First-principles data

According to vdW-DF-cx, Cr2SiO4 [Fddd] has a unit-cell edge length a of 5.708 Å, a lattice parameter b of 9.514 Å and a lattice parameter c of 11.034 Å. Experiment gives it a = 5.7, b = 9.585, c = 11.165 Å (diffraction, on the paper's own axes).
At the PBEsol level, Ta2CrFe3 [R-3m] shows a unit-cell edge length a of 4.805 Å and a lattice parameter c of 11.32 Å.
At the r²SCAN level, Zn substituting for Ag in AgCd2InSe4 [I-42m] (1 in 4) shows a unit-cell edge length a of 6.124 Å, a lattice parameter c of 12.14 Å, an average distance from the dopant site to its 4 nearest neighbors of 2.509 Å and a ΔV_atom/V_atom of -0.017 %.
According to r²SCAN, antimony-site tellurium (Te_Sb) in NaMgSb [P4/nmm] (1 out of 16) has a unit-cell edge length a of 4.640 Å, a lattice parameter c of 7.653 Å, an average distance from the dopant site to its 9 nearest neighbors of 3.270 Å and a ΔV_atom/V_atom of 0.174 %.
At the r²SCAN level, Ag2ZnSiO4 [Pc] (+0.5% biaxial strain in the (010) plane) shows a unit-cell edge length a of 5.501 Å, a lattice parameter b of 5.413 Å, a lattice parameter c of 8.826 Å, a volumetric mass density of 5.947 g/cm³, an avg. NN distance rNN of 1.851 Å and a shortest center-to-vertex distance in the Ag coordination polyhedron of 2.325 Å. When Ag2ZnSiO4 (Pc) is measured, a = 5.42 Å (powder X-ray diffraction, on the paper's own axes).
At the r²SCAN level, zinc-blende boron monophosphide [F-43m] shows a unit-cell edge length a of 4.537 Å, a volumetric mass density of 2.973 g/cm³, an avg. NN distance rNN of 1.964 Å and a minimum pair distance r_min around B sites of 1.964 Å. Experiment gives BP (F-43m) a = 4.538 Å and a density of 2.97 g/cm³ (cubic, theoretical density).
According to r²SCAN, iridium-site molybdenum (Mo_Ir) (site 2 of 2) in TaIr [Pmma] (1 out of 12) has a unit-cell edge length a of 13.83 Å, a lattice parameter b of 2.917 Å, a lattice parameter c of 4.787 Å and a ΔV_atom/V_atom of 0.849 %.
At the PBEsol level, Mn2OsSi [Pmmm] (+1.2% (100) biaxial strain) (remark: doubtful) shows a unit-cell edge length a of 2.861 Å, a lattice parameter b of 4.071 Å, a lattice parameter c of 4.156 Å, a volumetric mass density of 11.26 g/cm³, an avg. NN distance rNN of 2.488 Å and a shortest center-to-vertex distance in the Os coordination polyhedron of 2.488 Å.
According to r2SCAN+D3(BJ), C9H5N [P-1] (at 1.5 GPa) has a unit-cell edge length a of 3.586 Å, a lattice parameter b of 8.478 Å, a lattice parameter c of 10.04 Å, a volumetric mass density of 1.447 g/cm³, an avg. NN distance rNN of 1.146 Å and a shortest center-to-vertex distance in the N coordination polyhedron of 1.335 Å.
At the HSE06 level, CaZnOS [P63mc] shows a unit-cell edge length a of 3.755 Å, a lattice parameter c of 11.43 Å, a volumetric mass density of 3.652 g/cm³ and an avg. NN distance rNN of 2.113 Å. Experiment gives it a = 3.757 Å (hexagonal) and a density of 3.66 g/cm³ (hexagonal, calculated from lattice parameters).
According to vdW-DF3-opt2, ferroelectric lithium metatantalate has a unit-cell edge length a of 5.144 Å and a lattice parameter c of 13.831 Å. As measured, it has a = 5.153, c = 13.767 Å (powder XRD).
According to r²SCAN, BaMnS2O8 [R-3] has a unit-cell edge length a of 4.953 Å and a lattice parameter c of 22.20 Å.